Simulation summary

Na2CaCl4 (space group Pbam) was studied in PBEsol, harmonic, where its ratio of upper to lower edge frequency of the lowest phonon band gap (PBEsol, 1 if no gap) equals 1, its zero-point vibrational energy calculated with PBEsol equals 26.6 meV atom⁻¹, its PBEsol vibrational entropy S_vib at 298 K equals 261.8 J/(mol K) and its PBEsol harmonic phonon heat capacity CV at 298 K equals 166.6 J/(mol K).

rock-salt cesium bromide (CsBr) was studied in DFT-PBE, where its αV/3 (300 K) equals 42.06 ppm/K, its Grüneisen parameter at 300 K equals 1.607, its isobaric heat capacity Cp at T = 300 K equals 52.60 J/(mol K) and its entropy at 298.15 K equals 120.68 J/(mol K). Experiment gives CsBr (CsCl structure, Pm-3m) a Grüneisen parameter of 2.031 (293 K). Experiment gives CsBr (Pm-3m) a linear thermal expansion coefficient of 47.9 10⁻⁶/K (293 to 323 K), a heat capacity of 52.9 J/(mol K) (298 K) and a standard entropy of 113.1 J/(mol K) (298 K).

Within PET-OMAD-S (machine-learned potential), CSi7 (space group P3m1) is found to have a min. optical phonon freq. at Γ (imag. as negative) of 79.57 1/cm and an isobaric heat capacity Cp at T = 300 K of 154.24 J/(mol K).

Within PBEsol, harmonic, at constant volume, Be2(BO3)(ClO2) (space group C2, No. 5) is found to have a PBEsol harmonic phonon heat capacity CV at 298 K of 130.5 J/(mol K).

TiWN2 (space group P-6m2, No. 187) was studied in PET-OMAD-S (machine-learned potential), where its min. optical phonon freq. at Γ (imag. as negative) equals 213.7 1/cm, its αV/3 (300 K) equals 5.050 ppm/K, its CTE perpendicular to c at 300 K equals 5.174 ppm/K, its CTE ∥ c at 300 K equals 4.803 ppm/K, its Grüneisen parameter at 300 K equals 1.480 and its isobaric heat capacity Cp at T = 300 K equals 73.28 J/(mol K).

AlB2-type yttrium diboride (YB2) (space group P6/mmm, No. 191) was studied in DFT-PBEsol, where its αV/3 (300 K) equals 5.873 ppm/K, its Grüneisen parameter at 300 K equals 1.198, its isobaric heat capacity Cp at T = 300 K equals 54.66 J/(mol K) and its entropy at 298.15 K equals 45.69 J/(mol K). Experimentally, YB2 (P6/mmm) has a linear thermal expansion coefficient of 8.5 10⁻⁶/K (along c, 300 to 900 K).

Within a learned potential, harmonic, on a structure that the potential relaxed and DFT didn't, Lu6YOs3 (space group P4/mmm) (element: Y) is found to have an upper-to-lower edge frequency ratio of the lowest phonon band gap (machine-learning potential, 1 if no gap) of 1, a MLIP zero-point energy E_ZPE of 20.5 meV atom⁻¹, a vibrational entropy at 298 K from a machine-learning potential of 426 J/(mol K) and a MLIP-predicted mean yttrium phonon frequency of 95 1/cm.

Within PET-OMAD-S (machine-learned potential), PbAs2O6 (space group P-31m, No. 162) is found to have a min. optical phonon freq. at Γ (imag. as negative) of 80.82 1/cm, an αV/3 (300 K) of 7.702 ppm/K, a Grüneisen parameter at 300 K of 1.076, an isobaric heat capacity Cp at T = 300 K of 165.96 J/(mol K) and an entropy at 298.15 K of 178.47 J/(mol K).

Within a learned potential, harmonic, at constant volume, on a structure that the potential relaxed and DFT didn't, LiGdO2 (space group Pnma, No. 62) is found to have a constant-volume heat capacity CV at 298 K (MLIP, harmonic approximation) of 79.6 J/(mol K).

Ba2ZnWO6 (barium zinc tungstate) (space group Fm-3m, No. 225) was studied in PBEsol, quasi-harmonic to first order, at constant pressure, where its heat capacity at constant pressure at 300 K by PBEsol equals 209 J/(mol K).

Mg2Pd5CdPb2 (space group I4/m, No. 87) was studied in PBEsol, quasi-harmonic to first order, at constant pressure, with the electrons' part, if any, where its heat capacity at constant pressure at 300 K by PBEsol equals 255 J/(mol K).

Within PET-OMAD-S (machine-learned potential), InBN2 (space group P-4m2, No. 115) is found to have an entropy at 298.15 K of 54.80 J/(mol K).